What is the electron affinity of neodymium (Nd)? It is 0.097 eV.

The electron affinity of europium (Eu) is 0.12 eV.

Gadolinium (Gd) has an electron affinity of 0.21 eV.

The electron affinity of the terbium (Tb) atom is 0.13 eV.